Calculated properties

compound, space group, functional, result, lab value
N2ScY, "P4/nmm, #129", r²SCAN, lowest optical phonon at the zone centre (negative if imaginary) 137.2 cm⁻¹; mean linear thermal expansion coefficient at 300 K 8.814 10⁻⁶/K; thermal expansion coefficient across the c axis at 300 K 8.464 10⁻⁶/K; thermal expansion coefficient along the c axis at 300 K 9.515 10⁻⁶/K; mean Grüneisen parameter at 300 K 1.912; heat capacity at constant pressure at 300 K 81.08 J/(mol K), -
Co3MnPt12, "P4/mmm, #123", r²SCAN, cohesive energy 5.57 eV/atom; states at Fermi level 0.82 per eV per atom; unenhanced Sommerfeld coefficient 31.0 mJ/(mol K²); density 18.27 g/cm³; formation energy with spin-orbit coupling -0.209 eV/atom, -
AgCu2SbTe4, "I-42m, #121", "r²SCAN+rVV10, harmonic, at constant volume", harmonic heat capacity at 298 K by r2SCAN 193.6 J/(mol K), -
FeHf2InO6, "P2_1/c, #14", "PET-OMat, harmonic, at constant volume, on a structure that the potential relaxed and DFT didn't", harmonic heat capacity at 298 K by a learned potential 199 J/(mol K), -
half-Heusler RhSbZr, -, PET-OMAD-S (machine-learned potential), lowest optical phonon at the zone centre (negative if imaginary) 178.8 cm⁻¹; mean linear thermal expansion coefficient at 300 K 8.048 10⁻⁶/K; mean Grüneisen parameter at 300 K 1.697; heat capacity at constant pressure at 300 K 71.82 J/(mol K); entropy at 298.15 K 99.84 J/(mol K), -
Mn8SiZr3, "Cm, #8", r²SCAN, energy above hull 166 meV/atom; cohesive energy 4.08 eV/atom; states at Fermi level 0.54 per eV per atom; unenhanced Sommerfeld coefficient 15.2 mJ/(mol K²); density 6.61 g/cm³, -
NiPt2Ta, "I4/mmm, #139", r²SCAN, energy above hull 12 meV/atom; cohesive energy 6.68 eV/atom; states at Fermi level 0.39 per eV per atom; unenhanced Sommerfeld coefficient 3.72 mJ/(mol K²); density 18.06 g/cm³; formation energy with spin-orbit coupling -0.683 eV/atom, -
Ca2O5Y2, "Cmcm, #63", "PET-MAD, harmonic, at constant volume, on a structure that the potential relaxed and DFT didn't", harmonic heat capacity at 298 K by a learned potential 186.3 J/(mol K), -
Ga2Se2Te, "Cc, #9", r²SCAN+rVV10, vibrational entropy (50 K) 31.0 J/(mol K); vibrational entropy (100 K) 77.0 J/(mol K); vibrational entropy (200 K) 146.5 J/(mol K); vibrational entropy (298 K) 192.5 J/(mol K); vibrational entropy (600 K) 277.0 J/(mol K); vibrational entropy (1000 K) 340.5 J/(mol K), -
BiInS4Zn, "Imma, #74", r²SCAN, isochoric heat capacity (50 K) 52.5 J/(mol K); isochoric heat capacity (100 K) 106.4 J/(mol K); isochoric heat capacity (200 K) 150.5 J/(mol K); isochoric heat capacity (298 K) 163.1 J/(mol K); isochoric heat capacity (600 K) 171.5 J/(mol K); isochoric heat capacity (1000 K) 173.6 J/(mol K), -
LiPuZrS4, Imma, r²SCAN, energy above hull 33 meV/atom; cohesive energy 5.07 eV/atom; states at Fermi level 0.04 per eV per atom; unenhanced Sommerfeld coefficient 0.70 mJ/(mol K²); density 4.63 g/cm³; formation energy with spin-orbit coupling -1.870 eV/atom, -
CdGdPd, "P-62m, #189", r²SCAN, energy above hull 0.0 meV/atom; cohesive energy 3.75 eV/atom; states at Fermi level 0.60 per eV per atom; unenhanced Sommerfeld coefficient 4.23 mJ/(mol K²); density 9.47 g/cm³, -
BLu5Si3, "P6_3/mcm, #193", r²SCAN, energy above hull 157 meV/atom; cohesive energy 5.27 eV/atom; states at Fermi level 0.67 per eV per atom; unenhanced Sommerfeld coefficient 14.31 mJ/(mol K²); density 8.85 g/cm³, -
Pd3S4Sr, "Pm-3n, #223", r²SCAN, energy above hull 44 meV/atom; cohesive energy 4.16 eV/atom; states at Fermi level 0.06 per eV per atom; unenhanced Sommerfeld coefficient 1.04 mJ/(mol K²); density 5.79 g/cm³, -
HfLa2NiS5, "Cmc2_1, #36", r²SCAN, energy above hull 50 meV/atom; cohesive energy 5.72 eV/atom; states at Fermi level 0.06 per eV per atom; unenhanced Sommerfeld coefficient 1.35 mJ/(mol K²); density 6.04 g/cm³; formation energy with spin-orbit coupling -1.978 eV/atom, -
Au8Cu, "I4/mmm, #139", r²SCAN, energy above hull 6 meV/atom; cohesive energy 3.48 eV/atom; states at Fermi level 0.27 per eV per atom; unenhanced Sommerfeld coefficient 5.76 mJ/(mol K²); density 17.86 g/cm³; formation energy with spin-orbit coupling -0.014 eV/atom, -
Ba3O9Sb2Y, "P-3m1, #164", r²SCAN, energy above hull 62 meV/atom; cohesive energy 5.39 eV/atom; states at Fermi level 0.09 per eV per atom; unenhanced Sommerfeld coefficient 3.3 mJ/(mol K²); density 6.51 g/cm³; formation energy with spin-orbit coupling -2.657 eV/atom, -
Co2SbSiY, "I4mm, #107", PBEsol+DMFT, electronic heat capacity coefficient γ 22.640 mJ/(mol K²), -
4H-SiC, P63mc, r²SCAN, volume at 300 K 10.42 Å³/atom; density at 300 K 3.19 g/cm³; static bulk modulus 228 GPa; bulk modulus at 0 K 222 GPa; bulk modulus at 300 K 221 GPa; heat capacity at constant pressure at 300 K 26.8 J/(mol K), "density = 3.211 g/cm³ (4H), bulk modulus = 220 GPa (4H, 300 K, adiabatic, from measured elastic constants), heat capacity = 27.6 J/(mol K) (4H, 298 K); SiC (R3m): volume = 10.36 Å³/atom (diffraction)"
Bi2GeO5, "Cmc2_1, #36", "r²SCAN+rVV10, harmonic", ratio of the lowest phonon gap's upper edge to its lower (1 if there is no gap) by r2SCAN 1.24; zero-point energy by r2SCAN 59.0 meV per atom; vibrational entropy at 298 K by r2SCAN 198.4 J/(mol K), -
Au2NbPd9, "P4/mmm, #123", r²SCAN, energy above hull 27 meV/atom; cohesive energy 4.41 eV/atom; states at Fermi level 0.77 per eV per atom; unenhanced Sommerfeld coefficient 21.8 mJ/(mol K²); density 12.92 g/cm³; formation energy with spin-orbit coupling -0.230 eV/atom, -
CuEuFSe, "P4/nmm, #129", r²SCAN, isochoric heat capacity (50 K) 39.6 J/(mol K); isochoric heat capacity (100 K) 69.6 J/(mol K); isochoric heat capacity (200 K) 89.6 J/(mol K); isochoric heat capacity (298 K) 94.8 J/(mol K); isochoric heat capacity (600 K) 98.4 J/(mol K); isochoric heat capacity (1000 K) 99.2 J/(mol K), -
Co2Mg3Y2, "C2/m, #12", PBEsol+DMFT, electronic heat capacity coefficient γ 17.920 mJ/(mol K²), -
YOF, C2/c, "r²SCAN, harmonic, at constant volume", harmonic heat capacity at 298 K by r2SCAN 61.8 J/(mol K), -